Task: estimate the PET-OMAD-S (machine-learned potential) result for Rb3KZn2Pb2 in Pm (remark: without LO-TO splitting).
Answer: maximum zone-center phonon frequency (no LO-TO splitting) 203 1/cm

Task: estimate the PET-OMat-S (machine-learned potential) result for PdNi6 in C2/m (remark: without LO-TO splitting).
Answer: maximum zone-center phonon frequency (no LO-TO splitting) 276 1/cm

Q: What does PET-MAD-S 1.6 (machine-learned potential) give for ZnAlAsS in R3m (remark: without LO-TO splitting)?
A: The maximum zone-center phonon frequency (no LO-TO splitting) is 403 1/cm.

Task: estimate the DFT (r2SCAN) result for SnSi7C8 in P-4m2 (remark: without LO-TO splitting).
Answer: maximum zone-center phonon frequency (no LO-TO splitting) 935 1/cm

Q: What does hybrid DFT (HSE06) give for FeAlGe in P4/nmm (remark: without LO-TO splitting)?
A: The maximum zone-center phonon frequency (no LO-TO splitting) is 380 1/cm.

Q: What does PBEsol+U give for Ba2InIrO6 in C2/m (remark: has imaginary modes; without LO-TO splitting)?
A: The maximum zone-center phonon frequency (no LO-TO splitting) is 760 1/cm.

Q: What does DFT (r2SCAN) give for Zr5S8 in R-3m (remark: has imaginary modes; without LO-TO splitting)?
A: The maximum zone-center phonon frequency (no LO-TO splitting) is 377 1/cm.

Q: What does hybrid DFT (HSE06) give for Ga2AlBSb4 in P3m1 (remark: without LO-TO splitting)?
A: The maximum zone-center phonon frequency (no LO-TO splitting) is 547 1/cm.

Task: estimate the DFT (r2SCAN) result for Hg2Zn3S5 in R3m (uniaxial [11-20] strain of +2%, laterally clamped) (remark: without LO-TO splitting).
Answer: maximum zone-center phonon frequency (no LO-TO splitting) 329 1/cm

Q: What does DFT-PBEsol give for rutile MgF2 in P42/mnm (-1% biaxial strain in the (001) plane) (remark: without LO-TO splitting)?
A: The maximum zone-center phonon frequency (no LO-TO splitting) is 520 1/cm.
In experiments on unstrained MgF2 (rutile, P42/mnm), the highest zone-centre phonon is 511.2 cm⁻¹ (single crystal, 300 K, Raman spectroscopy).

Task: estimate the r2SCAN+D4 result for CaCu2SiSe4 in I-42m (remark: without LO-TO splitting).
Answer: maximum zone-center phonon frequency (no LO-TO splitting) 415 1/cm

Q: What does BEEF-vdW give for zinc-blende HgSe (biaxially strained by -2% in the (110) plane) (remark: without LO-TO splitting)?
A: The maximum zone-center phonon frequency (no LO-TO splitting) is 112 1/cm.
In the lab, unstrained HgSe (F-43m) shows a highest zone-centre phonon of 132 cm⁻¹ (far-infrared reflectivity).